Computed values

At the r2SCAN meta-GGA level, CuBS2 (P2_1) shows a G-modulus of 30.3 GPa, an elastic modulus of 78.6 GPa, a Poisson's ratio σ of 0.30, a ρ_calc of 3.64 g/cm^3, a bulk modulus of 62.0 GPa and a Ranganathan–Ostoja-Starzewski anisotropy index of 1.5. According to r²SCAN+rVV10, BiCdSb (P1) has a G-modulus of 10.6 GPa, an elastic modulus of 29.3 GPa, a Poisson's ratio σ of 0.39, a ρ_calc of 8.49 g/cm^3, a bulk modulus of 41.0 GPa and a Ranganathan–Ostoja-Starzewski anisotropy index of 7.1. At the r2SCAN meta-GGA level, Y2RuGa3 (P63/mmc) shows a G-modulus of 62.9 GPa, an elastic modulus of 158 GPa, a Poisson's ratio σ of 0.25, a ρ_calc of 7.28 g/cm^3, a bulk modulus of 106 GPa and a Ranganathan–Ostoja-Starzewski anisotropy index of 0.33. According to r2SCAN meta-GGA, Ga6RuNiSr2 (C2/m) has a G-modulus of 37.9 GPa, an elastic modulus of 98.2 GPa, a Poisson's ratio σ of 0.30, a ρ_calc of 6.13 g/cm^3, a bulk modulus of 79.3 GPa and a Ranganathan–Ostoja-Starzewski anisotropy index of 3.4. According to r²SCAN+rVV10, MgCs2Te2 (Ibam) has a G-modulus of 5 GPa and an elastic modulus of 13 GPa. At the r²SCAN+rVV10 level, PtO2 (P63mc) shows a G-modulus of 57.9 GPa, an elastic modulus of 145 GPa, a Poisson's ratio σ of 0.25, a ρ_calc of 10.9 g/cm^3, a bulk modulus of 57.9 GPa and a Ranganathan–Ostoja-Starzewski anisotropy index of 7.2. When PtO2 (P-3m1) is measured, the density is 10.2 g/cm³. When PtO2 (Pa-3) is measured, the bulk modulus is 314 GPa. At the r²SCAN+U level, MoIn3O6 (Ia-3) shows a G-modulus of 66 GPa and an elastic modulus of 177 GPa. According to r2SCAN meta-GGA, HfTiSbAs (P63mc) has a G-modulus of 67.5 GPa, an elastic modulus of 169 GPa, a Poisson's ratio σ of 0.25, a ρ_calc of 8.60 g/cm^3, a bulk modulus of 115 GPa and a Ranganathan–Ostoja-Starzewski anisotropy index of 0.88. At the r²SCAN+U level, NiGeB2O6 (R-3) shows a G-modulus of 111 GPa and an elastic modulus of 281 GPa. According to r2SCAN meta-GGA, Al4Fe3 (C2/m) has a G-modulus of 89.8 GPa, an elastic modulus of 220 GPa, a Poisson's ratio σ of 0.22, a ρ_calc of 4.85 g/cm^3, a bulk modulus of 132 GPa and a Ranganathan–Ostoja-Starzewski anisotropy index of 0.21. According to r2SCAN meta-GGA, K3Cu3As2 (R-3m) has a G-modulus of 13 GPa and an elastic modulus of 34 GPa. At the r²SCAN+rVV10 level, LuInS2 (R-3m) shows a G-modulus of 29 GPa and an elastic modulus of 74 GPa. According to r2SCAN meta-GGA, InNi2Sc4Si4 (C2/m) has a G-modulus of 76 GPa and an elastic modulus of 188 GPa. According to r2SCAN meta-GGA, TiNiIr2 (P4/mmm) has a G-modulus of 156 GPa, an elastic modulus of 394 GPa, a Poisson's ratio σ of 0.27, a ρ_calc of 15.2 g/cm^3, a bulk modulus of 281 GPa and a Ranganathan–Ostoja-Starzewski anisotropy index of 0.49. According to DFT (PBEsol), Sn3Mg (Pm-3m) has a G-modulus of 13 GPa and an elastic modulus of 37 GPa. According to r2SCAN meta-GGA, Al4CoLa (Pmma) has a G-modulus of 65.6 GPa, an elastic modulus of 158 GPa, a Poisson's ratio σ of 0.21, a ρ_calc of 4.68 g/cm^3, a bulk modulus of 88.7 GPa and a Ranganathan–Ostoja-Starzewski anisotropy index of 0.37. In experiments on Al4CoLa (Pmma), the density is 4.61 g/cm³ (orthorhombic).